| compound | space group | case | functional | result | experiment |
|---|---|---|---|---|---|
| AlCu3Zn4 | C2/m | - | r²SCAN | 44 component of the elastic stiffness tensor in Voigt notation 85.9 GPa; 55 component of the elastic stiffness tensor in Voigt notation 28.8 GPa; 66 component of the elastic stiffness tensor in Voigt notation 84.5 GPa; 15 component of the elastic stiffness tensor in Voigt notation 29.0 GPa; 25 component of the elastic stiffness tensor in Voigt notation -11.8 GPa; 35 component of the elastic stiffness tensor in Voigt notation -8.7 GPa | - |
| CuAu-ordered copper indium disulfide | - | -0.8% equibiaxial strain in (001) | HSE06 | V/N 21.3 Å3/atom | unstrained CuInS2 (I-42d): volume = 21.20 Å³/atom (diffraction) |
| scandium sesquitelluride | C2/m | - | r2SCAN+rVV10 | 44 component of the elastic stiffness tensor in Voigt notation 28.8 GPa; 55 component of the elastic stiffness tensor in Voigt notation 30.1 GPa; 66 component of the elastic stiffness tensor in Voigt notation 29.2 GPa; 15 component of the elastic stiffness tensor in Voigt notation -6.0 GPa; 25 component of the elastic stiffness tensor in Voigt notation 5.8 GPa; 35 component of the elastic stiffness tensor in Voigt notation -0.2 GPa | - |
| Ta5W | Cmmm | - | r²SCAN | bulk elastic modulus 217 GPa | - |
| C10H9NO3 | P-1 | - | r2SCAN+rVV10 | electron effective mass along b 1.2 mₑ; electron effective mass in a direction tilted 10 degrees from the c axis 15 mₑ | - |
| TiWC | P21/c | - | r²SCAN | unscreened intraband plasma energy 3.04 eV; minimum principal-axis bare plasma energy ħω_p,min 2.90 eV; lowest-energy plasmon 22.78 eV; solar absorptance at zero transmittance 45 %; T_lum (film thickness 10 nm) 21 %; hyperbolic spectral bandwidth Δ(ħω) 0.00 eV | - |
| Bi2Mg2Sr | I4/mmm | - | r2SCAN+rVV10 shifted to the HSE06 gap | theoretical onset energy in excess of the band gap Eg 0.39 eV; photon energy hν at the 10 per micron onset of direct absorption 1.72 eV; direct absorption coefficient at 589 nm 35 per μm; photovoltaic efficiency limit of a 0.5 μm film from direct optical transitions 9.6 % | - |
| Ta6TiW5 | Immm | - | the bands' velocities (r2SCAN, with PBEsol's spin-orbit correction) | ħω_p (r2SCAN, incl. any SOC correction) 5.52 eV | - |